DFT results

Calculations on amorphous tantalum silicon aluminum strontium oxide (Si/(Ta+Si+Al+Sr) = 0.35, Al/(Ta+Si+Al+Sr) = 0.19, Sr/(Ta+Si+Al+Sr) = 0.06) with DFT-HSE06 (remark: a learned potential made the glass) yield a computed bandgap with tail states of 5.113 eV.
Calculations on Sc2Pd2CuAu (Amm2, No. 38) with DFT-HSE06 yield an E_f of -0.8 eV/atom.
With r²SCAN+rVV10, we obtain for C8H8ClNO2 (P21, No. 4) a conduction-band density-of-states effective mass of 8.2 m_0, an effective density of states in the conduction band at 300 K of 5.9e+20 cm⁻³, a spacing of the two lowest CBs of 0.00 eV, a hole effective mass mp* of 17 m_0, a density of states effective mass of holes of 14 m_0 and a hole effective density of states (Nv) at 300 K of 1.4e+21 cm⁻³.
With DFT-r2SCAN, we obtain for the (151) facet of AcInGe (Cmcm, No. 63) a surface energy per unit area of 0.6 J/m2.
With DFT-r2SCAN, we obtain for Cd4Al6O12Te (I-43m, No. 217) a k²_max (thickness-shear mode) of 1.8 %, a maximum e31,f of 0.25 C/m2 and a maximum energy harvesting figure of merit of 0.98 GPa.
With rVV10, we obtain for Zr3S2Se3Te (P3m1, No. 156) an average volume per atom of 26 Å³/atom.
With DFT-r2SCAN, we obtain for Sr3Mg2Cu2P4 (P-3m1, No. 164) (T = 600 K) a κ_lat of 2.1 W m⁻¹ K⁻¹, a κ_lat without phonon-isotope scattering of 2.1 W m⁻¹ K⁻¹, a lattice contribution to the thermal conductivity with 100 nm grains of 1.7 W m⁻¹ K⁻¹, a thermal diffusivity of the lattice of 1.1 mm²/s, an isochoric heat capacity Cv of 1.86 MJ/(m³ K) and a heat-capacity-weighted anharmonic linewidth (% of frequency) of 3.5.
Calculations on MnCu3 (Pmmn, No. 59) with DFT-r2SCAN yield a N_3d(EF) of Mn in states/(eV·Mn atom) of 0.36 and a N_3d(EF) of Cu in states/(eV·Cu atom) of 0.081.
With DFT-r2SCAN, we obtain for Zr2AlSi3 (Amm2, No. 38) a mean Bader charge on zirconium atoms of 1.33 e, a mean Bader charge on aluminum atoms of 0.83 e and a mean Bader charge on silicon atoms of -1.16 e.
In experiments on unstrained BaSiN2 (Cmce), the band gap is 4.1 eV (powder, diffuse reflectance). Calculations on BaSiN2 (I-42d, No. 122) (under biaxial strain of +1.6% in the (110) plane) with RS-DDH yield a computed minimum vertical band gap of 3.924 eV.
Calculations on Pd6Zn7 (Immm, No. 71) with DFT-r2SCAN yield an average volume per atom of 14 Å³/atom.
Calculations on PdSe (palladium monoselenide) (P42/m, No. 84) (T = 600 K) with DFT-r2SCAN yield an upper cut-off frequency enclosing 50% of the integrated spectral thermal conductivity κ(ω) for 100 nm grains of 46 cm⁻¹ and an upper cut-off frequency enclosing 90% of the integrated spectral thermal conductivity κ(ω) for 100 nm grains of 124 cm⁻¹.